* CaLiBO3 (P63/m): r2SCAN E_f -2.8 eV/atom
* CuBaSi (P63/mmc): r2SCAN+rVV10 E_f -0.3 eV/atom
* CaCuBO3 (P21/m): r2SCAN+rVV10 E_f -2.5 eV/atom
* CsCuCd2Te3 (P2221): r2SCAN+rVV10 E_f -0.6 eV/atom
* LuKSe2 (R-3m): r2SCAN+rVV10 E_f -2.0 eV/atom
* Zr3B2 (P63/mmc): r2SCAN E_f -0.6 eV/atom
* Zn8MoMg (P-3m1): r2SCAN E_f 0.0 eV/atom
* RuMo3N4 (P-6m2): PBE (remark: doubtful: it includes the strain energy of another functional's geometry) E_f -0.1 eV/atom
* TiMn3O2N2 (Pmn21): r2SCAN+rVV10 E_f -1.6 eV/atom
* AlScO3 (P63/mmc): r2SCAN+U E_f -3.6 eV/atom
* Au2ZnBrCl3 (Ima2): r2SCAN+rVV10 E_f -0.7 eV/atom
* Na3Li2Bi4 (I4/mmm): PBE E_f -0.4 eV/atom
* AuCu3-type Sn3Y: PBEsol E_f -0.5 eV/atom [experiment: formation enthalpy -209.2 kJ/mol (calorimetry)]
* NiDySi (Pnma): r2SCAN E_f -0.9 eV/atom
* CsPbAsO4 (C2): r2SCAN E_f -1.6 eV/atom
* H2O (I41md): r2SCAN+rVV10 E_f -1.1 eV/atom [experiment: H2O (ice, P63/mmc): formation enthalpy -1.0113 eV/atom (298 K)]